Computed values

| formula | space group | system | theory | result | lab value |
|---|---|---|---|---|---|
| TaPt2Ni | I-4m2 | - | PBEsol+DMFT | Sommerfeld coefficient γ 3.476 mJ/(mol K²) | - |
| cobalt dioxide (CoO2) | R-3m | - | PBEsol+DMFT | Sommerfeld coefficient γ 20.586 mJ/(mol K²) | - |
| arsenopyrite (iron arsenic sulfide) (FeAsS) | - | at 1.5 GPa | PBEsol | lowest optical phonon frequency at Γ (imaginary shown as negative) 143.6 cm⁻¹; direction-averaged CLTE at 300 K 6.808 10⁻⁶/K; Grüneisen parameter at 300 K 1.382; molar heat capacity at constant pressure and 300 K 63.48 J/(mol K); entropy at 298.15 K 60.36 J/(mol K) | FeAsS (P21/c) at ambient pressure: linear thermal expansion coefficient 10.3 10⁻⁶/K (300 to 673 K, in situ synchrotron X-ray diffraction); FeAsS (arsenopyrite, P21/c) at ambient pressure: heat capacity 70.17 J/(mol K) (273 to 373 K, mean over 0-100 C), standard entropy 68.5 J/(mol K) (298 K) |
| Cu7Ni | Fm-3m | - | PBEsol+DMFT | Sommerfeld coefficient γ 7.160 mJ/(mol K²) | - |
| TcCl3 | C2/m | sheet, 2 layers | PBEsol+DMFT | Sommerfeld coefficient γ 32.080 mJ/(mol K²) | - |
| Nb2AlC MAX phase | P63/mmc | - | r2SCAN | E_above_hull 1 meV atom⁻¹; energy of cohesion 6.61 eV per atom; N(E_F) 0.39 per eV per atom; γ_band 3.68 mJ/(mol K²); mass density 6.41 g/cm3 | Sommerfeld coefficient 6 mJ/(mol K²) (MAX phase, low-temperature heat capacity), density 6.5 g/cm³ (theoretical density from lattice parameters) |
| L12 TiAl3 | Pm-3m | - | PBEsol+DMFT | Sommerfeld coefficient γ 5.780 mJ/(mol K²) | - |
| TiNi2Te3 | P2_1/m | - | PBEsol+DMFT | Sommerfeld coefficient γ 18.624 mJ/(mol K²) | - |